* YBi2FeO6 in R3: r2SCAN+U maximum sphere-projected spin moment 3.99 μ_B
* V4O5(AsO4)2 in P1: r²SCAN maximum sphere-projected spin moment 0.82 μ_B
* VAuGa in P21/m: r²SCAN maximum sphere-projected spin moment 1.59 μ_B
* Cs4MoF7 in C2/m: r2SCAN+U maximum sphere-projected spin moment 1.72 μ_B
* Pa2O2Cl5 in Cmmm: r2SCAN+rVV10 maximum sphere-projected spin moment 0.39 μ_B
* Nb5Fe4Si4 in I4/m: r²SCAN maximum sphere-projected spin moment 2.60 μ_B, energy by which the best altermagnetic configuration is favored over the best non-altermagnetic one -270 meV per magnetic atom
* MnCoGa2 in P4/mmm: r²SCAN maximum sphere-projected spin moment 3.38 μ_B
* MgMnP in P4/nmm: r²SCAN maximum sphere-projected spin moment 3.15 μ_B
* Sr3Co2Ga3 in C2/m: r²SCAN maximum sphere-projected spin moment 1.50 μ_B
* beta-copper tetraborate: r²SCAN maximum sphere-projected spin moment 0.72 μ_B
* Sr2GaCmO5 in Fmmm: r²SCAN maximum sphere-projected spin moment 6.35 μ_B
* Y3Fe2Ge3 in Cmcm: r²SCAN maximum sphere-projected spin moment 2.64 μ_B, energy by which the best altermagnetic configuration is favored over the best non-altermagnetic one -60 meV per magnetic atom
* β-lithium iron(II) phosphate: r2SCAN+U maximum sphere-projected spin moment 3.46 μ_B, splitting between spin-up and spin-down bands averaged over the top 1 eV of filled states 0.003 eV, avg. spin splitting (CBM to CBM + 1 eV) 0.011 eV, energy by which the best altermagnetic configuration is favored over the best non-altermagnetic one 0.6 meV per magnetic atom [experiment: LiFePO4 (olivine, Pnma): ordered moment = 3.93 μB (single crystal, for Fe, 10 K, single-crystal neutron diffraction)]
* AlCrS3 in Pnma: r²SCAN maximum sphere-projected spin moment 2.78 μ_B, splitting between spin-up and spin-down bands averaged over the top 1 eV of filled states 0.013 eV, avg. spin splitting (CBM to CBM + 1 eV) 0.010 eV, energy by which the best altermagnetic configuration is favored over the best non-altermagnetic one 0.4 meV per magnetic atom
* BaCo2(PO4)2 in P2_1/c: r2SCAN+U maximum sphere-projected spin moment 2.55 μ_B, splitting between spin-up and spin-down bands averaged over the top 1 eV of filled states 0.020 eV, avg. spin splitting (CBM to CBM + 1 eV) 0.008 eV, energy by which the best altermagnetic configuration is favored over the best non-altermagnetic one 0.0 meV per magnetic atom
* MgVPt6 in P4/mmm: r²SCAN maximum sphere-projected spin moment 1.23 μ_B
* Ba2MnO4 in Pnma: r2SCAN+U maximum sphere-projected spin moment 2.30 μ_B, energy by which the best altermagnetic configuration is favored over the best non-altermagnetic one -5.1 meV per magnetic atom
* V6PtAl5 in Immm: r²SCAN maximum sphere-projected spin moment 1.71 μ_B
* Sc5CoCu4 in P4/mmm: r²SCAN maximum sphere-projected spin moment 1.33 μ_B
* RuP3O9 in C2/c: r²SCAN maximum sphere-projected spin moment 0.62 μ_B, energy by which the best altermagnetic configuration is favored over the best non-altermagnetic one -1.3 meV per magnetic atom
* CuMo2O7 in P2/c: r2SCAN+U maximum sphere-projected spin moment 0.76 μ_B, energy by which the best altermagnetic configuration is favored over the best non-altermagnetic one -0.3 meV per magnetic atom
* Y3IrO7 in Cmcm: r²SCAN maximum sphere-projected spin moment 0.86 μ_B, energy by which the best altermagnetic configuration is favored over the best non-altermagnetic one -4.0 meV per magnetic atom
* Mg3Rh5 in Cmmm: r²SCAN maximum sphere-projected spin moment 0.57 μ_B
* Sr3YFeO6 in R-3c: r2SCAN+U maximum sphere-projected spin moment 3.97 μ_B, energy by which the best altermagnetic configuration is favored over the best non-altermagnetic one -0.7 meV per magnetic atom